DFT results

Compound & Space group & Case & Method & Remark & Result & measured \\
\hline
NaCaNi2N2 & P-4m2, No. 115 & - & r2SCAN meta-GGA & - & intrinsic (phonon-limited) resistivity along the easy transport direction at 300 K 2.30 μΩ·cm; electrical resistivity anisotropy ratio (max/min) 131.76; phonon-limited resistivity at 77 K from the Ziman formula (r2SCAN) 0.26 μΩ·cm; phonon-limited temperature coefficient of resistivity α (r2SCAN, 300 K) 0.48 % per K; Drude momentum relaxation time at T = 300 K calculated with r²SCAN 68.1 fs; intraband plasma energy at the r2SCAN level 4.57 eV & - \\
TiWAlC & P-6m2, No. 187 & - & revPBE & - & atomic volume 13.7 A^3/atom & - \\
GaP doped to 10^17.9 cm⁻³ with beryllium, grown at 850 °C in 10^−1.5 bar of hydrogen with the anion chemical potential a fraction 0.5 of the way from the anion-poor to the anion-rich limit, and subsequently annealed at 375 °C & - & - & HSE (33% exact exchange) defect energies in mass action & - & log10 of the hole concentration in cm⁻³ 17.82; base-10 logarithm of the compensating charge per cubic centimeter 13.2; solute supersaturation Δμ -0.494 eV & - \\
CsPdPtSe3 & C2/m, No. 12 & - & r2SCAN+rVV10 & - & heat of formation -0.75 eV per atom & - \\
HfZrO2S2 & P21 & - & r2SCAN+rVV10 & - & heat of formation -2.85 eV per atom & - \\
KF3 & P4/mbm & - & r2SCAN+rVV10 & - & net spin moment 0.00 μB/atom & - \\
L12 LaPd3 & Pm-3m & - & MACE-MPA-0 (machine-learned potential) & without LO-TO splitting & highest-frequency Γ mode without LO–TO splitting 128 cm⁻¹ & - \\
B1 barium sulphide & - & biaxially strained by +0.8% in the (001) plane & DFT (PBEsol) & - & ρ 4.337 g cm⁻³; mean nearest-neighbour (NN) spacing 3.167 angstrom; shortest Ba–neighbor distance in the first coordination shell 3.167 angstrom; largest Ba–ligand distance in the first coordination shell 3.200 angstrom; strain component in the direction normal to (001) -0.252 % & unstrained BaS (Fm-3m): density 4.25 g/cm³ (given as specific gravity) \\
Rb2LiAlSb2 & Ibam, No. 72 & - & DFT (PBE) & - & heat of formation -0.51 eV per atom & - \\
Hg6Sb4O5Br8 & C2/c, No. 15 & - & r2SCAN meta-GGA & - & ρ 5.69 g cm⁻³; ΔE vs. competing phases 30 meV/atom; cohesive energy per atom 2.49 eV per atom; density of states at the Fermi level 0.00 per eV per atom & - \\
CsKAu2S4 & P4/mnc & - & HSE06 hybrid DFT & - & computed band-gap energy 2.07 eV & - \\
LiTlSb2 & Pmmm, No. 47 & - & r2SCAN+rVV10 & - & computed band-gap energy 0.00 eV & - \\
CaMg2Bi2 & P-3m1, No. 164 & - & r2SCAN+D3(BJ) & - & average electron effective mass 0.30 m0 & - \\
Nb3Co3Sb4 & I-43d, No. 220 & - & r2SCAN+rVV10 & - & computed band-gap energy 0.59 eV & - \\
Cs2GeTe3 & C2/m, No. 12 & - & r2SCAN+rVV10 & - & net spin moment 0.00 μB/atom & - \\
disodium oxide & Fm-3m, No. 225 & at p = 5 GPa & DFT (PBEsol) & - & unit-cell edge length a 5.385 angstrom; ρ 2.637 g cm⁻³; mean nearest-neighbour (NN) spacing 2.332 angstrom; shortest Na–neighbor distance in the first coordination shell 2.332 angstrom; largest Na–ligand distance in the first coordination shell 2.332 angstrom; dilatation ΔV/V -8.168 % & Na2O (Fm-3m) at ambient pressure: density 2.36 g/cm³; Na2O (antifluorite, Fm-3m) at ambient pressure: a = 5.561 Å \\
ordered AlSb0.25P0.75 & P-43m, No. 215 & - & DFT (PBE) & - & E_mix (ref. AlP and AlSb, both F-43m) 62.41 meV/atom & - \\
HgIn2S2 & P-6m2, No. 187 & - & r2SCAN+rVV10 & - & ρ 5.84 g cm⁻³; cohesive energy per atom 2.94 eV per atom & - \\
RuRhAl2 & P4/mmm, No. 123 & +2% strain along the [110] axis, no transverse cell relaxation & MACE-MPA-0 (machine-learned potential) & - & minimum optical phonon frequency ω_min at the Γ point (imaginary modes negative) 123.8 cm⁻¹ & - \\
K2Ga2O(BO3)2 & P321 & - & r2SCAN+rVV10 & - & net spin moment 0.00 μB/atom & - \\
yttrium tantalate & I41md, No. 109 & - & r2SCAN meta-GGA & - & reciprocal of the direction-averaged inverse hole effective mass 2.136 m0 & - \\
SnO2 & C2/c & - & DFT (PBEsol) & without LO-TO splitting & highest-frequency Γ mode without LO–TO splitting 841 cm⁻¹ & SnO2 (P42/mnm): highest zone-centre phonon 781 cm⁻¹ (Raman) \\
germanium diselenide & Ibam, No. 72 & - & PBE+D3(BJ) & doubtful & static dielectric constant κ 9.1 & - \\
NiCoSi2 & P4/mmm, No. 123 & - & DFT (PBEsol) & - & bulk elastic modulus 216 GPa & - \\